stannite Cu2ZnGeSe4 in I-42m, self-trapped hole | r²SCAN (remark: no self-trapped carrier was found) | polaron self-trapping energy: 0.00 eV
Ho2O2(CN2) in P-3m1, no. 164 | r²SCAN | energy spacing of the two uppermost valence bands: 0.00 eV
ScTiSbO6 in P-31c, no. 163, niobium substitutional on titanium | DD-RSH-CAM | charge-state transition level (+/0) referenced to the VBM: 4.34 eV | acceptor ionization energy (0/−): 5.57 eV
scandium niobate in I4_1/a, no. 88, same cell size and shape as LuNbO4 | HSE | calculated smallest direct gap: 5.123 eV [observed: unstrained ScNbO4 (monoclinic wolframite-type, P2/c): band gap = 4.8 eV (powder, UV-vis diffuse reflectance)]
AgIrZn2 in I-4m2, no. 119, same cell size and shape as MgIrZn2 | HSE | near-Fermi-level density of states (DOS, window half-width ≈ 0.2 eV): 0.319 states/eV per atom | mean Fermi velocity ⟨vF⟩: 8.209 10⁵ m/s
CaZrGe2O7 in C2, no. 5 | r²SCAN | bulk modulus B: 125 GPa
Cr2NiB2 in Immm, no. 71 | r²SCAN | r.m.s. amplitude of vibration of chromium parallel to the a axis at 298 K: 0.054 Å | root-mean-square displacement of chromium atoms along b at 298 K: 0.056 Å | 298 K rms displacement ⟨u_c²⟩^(1/2) of chromium atoms: 0.052 Å | r.m.s. amplitude of vibration of nickel parallel to the a axis at 298 K: 0.063 Å | root-mean-square displacement of nickel atoms along b at 298 K: 0.052 Å | 298 K rms displacement ⟨u_c²⟩^(1/2) of nickel atoms: 0.056 Å
SrHf0.25Ti0.75O3/BiScO3 heterojunction on BiScO3(001) | a dielectric-dependent hybrid+SOC (remark: this method failed a lab check: barrier for electrons) | ΔEc (BiScO3 relative to SrHf0.25Ti0.75O3): 0.576 eV
Sr3BiRhO6 in R-3c, no. 167, temperature: 300 K | r²SCAN | cubic-to-harmonic force ratio in percent at classical thermal displacements: 15 | percentage contribution of four-phonon processes to the scattering of heat-carrying phonons: 4 | percentage of lattice thermal conductivity from wave-like tunnelling: 12
NiAl(110)/baddeleyite-structured HfO2(111) interface | r²SCAN+rVV10 with HSE06 band edges | barrier height ΦBn: 1.67 eV
a-N55Si45 (density 2.8 g/cm³) | r²SCAN+rVV10 (remark: a learned potential made the glass) | harmonic specific heat at 100 K: 0.159 J/g·K | harmonic specific heat at 150 K: 0.318 J/g·K | harmonic specific heat at 200 K: 0.469 J/g·K | harmonic specific heat at 250 K: 0.600 J/g·K | harmonic specific heat at 300 K: 0.709 J/g·K | harmonic specific heat at 400 K: 0.867 J/g·K
C22H24CuN6O10 in P-1, no. 2 | r²SCAN+rVV10 | dE_g/dP: 4.1 meV/GPa | calculated ∂Eg/∂(ln V): -0.07 eV | calculated dE_g^dir/d ln V: 3.43 eV | bulk modulus B: 17.5 GPa
RbAcTa2O7 in P4/mmm | r²SCAN shifted to the HSE06 gap | zero-frequency electronic refractive index: 1.93 | clamped-ion dielectric permittivity ε(∞): 3.72 | n(589 nm): 1.96 | birefringence Δn at long wavelengths: 0.051 | birefringence value (Δn) at λ = 589 nm: 0.050 | Abbe number: 40
SrCu3As2 in C2/m, no. 12 | r²SCAN | compression modulus: 67 GPa
CaCl2·H2O in Pnma, no. 62 | r²SCAN+rVV10 | energy above the hull (EAH): 0.0 meV/atom | atomisation energy per atom: 4.02 eV atom⁻¹ | density ρ: 2.39 g/cm^3 [observed: CaCl2(H2O)1 (phase not stated): density = 2.24 g/cm³ (298 K)]
Sc3Zr3FeSb2 in P-62m, no. 189 | r²SCAN | density ρ: 5.89 g/cm^3
PbS2 in I4/mcm, electrons | HSE06+SOC | (PF/τ)_max (300 K): 6.9 ×10¹⁰ W/(m K² s) | (PF/τ)_max (600 K): 18 ×10¹⁰ W/(m K² s) | (PF/τ)_max (900 K): 31 ×10¹⁰ W/(m K² s)
Rb2CaMgF6 in Fm-3m, at 3 GPa | DFT-LDA | calculated smallest direct gap: 6.869 eV
ZrCuAl in Imm2, no. 44 | r²SCAN | main component Vzz of the EFG tensor at Cu: 2.91 ×10²¹ V/m² | (Vxx − Vyy)/Vzz at the Cu site: 0.01 | absolute value of eQV_zz/h at the copper nucleus: 15.5 MHz | highest NQR transition frequency for Cu: 7.73 MHz | main component Vzz of the EFG tensor at Al: 2.46 ×10²¹ V/m² | (Vxx − Vyy)/Vzz at the Al site: 0.05
Na3Sc3RhO8 in R-3m, no. 166 | HSE | calculated minimum direct band gap: 1.72 eV
CaCu2Zn2 in I4/mmm, no. 139 | r²SCAN | L* value: 93 | a*: -3 | CIE b*: 9 | chroma C*: 9
Pt2CuLi in Pmmm, no. 47 | r²SCAN | cell volume per atom: 13.5 A^3/atom
FeHf2ZrN5 in Cmc21 | r²SCAN | calculated band gap Eg: 0.48 eV
CaNbVO6 in P-31c, no. 163 | HSE | calculated band gap Eg: 3.58 eV
Gd3Cu4Sn4 in Immm, no. 71 | r²SCAN | main component Vzz of the EFG tensor at Cu: -1.81 ×10²¹ V/m² | (Vxx − Vyy)/Vzz at the Cu site: 0.66 | absolute value of eQV_zz/h at the copper nucleus: 9.62 MHz | highest NQR transition frequency for Cu: 5.15 MHz
barium nickel fluoride in Cmc2_1, no. 36 | B3LYP | unit cell dimension a: 4.184 Å | unit-cell parameter b: 14.847 Å | length of lattice vector c: 5.905 Å [observed: a = 4.159, b = 14.492, c = 5.808 Å (296 K, diffraction, on the paper's own axes)]
TiCu3 in Pmmn, at 300 K | r²SCAN | frequency at 50% cumulative lattice thermal conductivity: 83 cm-1 | frequency at 90% cumulative lattice thermal conductivity: 169 cm-1
Au3Bi2Sb in Cmcm, no. 63 | r²SCAN+rVV10 | bare intraband plasma frequency ħω_p: 6.80 eV | lowest of the three principal unscreened plasma energies: 6.48 eV | energy of the lowest-lying plasmon: 11.24 eV | plasmonic quality factor −ε1/ε2 at 633 nm: 0.68 | total solar absorptance of an opaque surface: 26 % | fraction of daylight transmitted by a 10-nm-thick film: 28 %
Pt7Ge(SO4)8 (101) in P-1, no. 2 | r²SCAN | γ_surf: 0.46 J/m2
Mn2C in Pbcn | r²SCAN | ħω_p: 3.61 eV | RMS Fermi velocity: 3.21 ×10⁵ m/s | resistivity–mean free path product (ρλ): 13.4 ×10⁻¹⁶ Ω m² | ωp,min: 3.08 eV | maximum plasma frequency: 4.12 eV | ρ0λ along the best axis: 10.5 ×10⁻¹⁶ Ω m²
ferroelectric LiTaO3 in R3c, W on Ta's site | r²SCAN with HSE06 band edges | no. of unpaired e⁻ (charge +1): 0.00 | no. of unpaired e⁻ (charge 0): 1 | no. of unpaired e⁻ (charge -1): 2 | no. of unpaired e⁻ (charge -2): 3
KBa4Sb3O in I4/mcm, no. 140, temperature: 600 K | r²SCAN+rVV10 | median mean free path (MFP) of heat-conducting phonons: 13 nm | median speed of heat-carrying phonons: 1.8 km/s | median lifetime of the phonons responsible for heat conduction: 7.1 ps